First-principles data

According to hybrid DFT (HSE06), HfFeIrGa (F-43m) has an average volume per atom of 14 Å^3/atom. At the DFT (r2SCAN) level, LaCuSTe (No. 14) shows an average volume per atom of 24 Å^3/atom. In experiments on it, the volume is 23.46 Å³/atom (153 K, diffraction).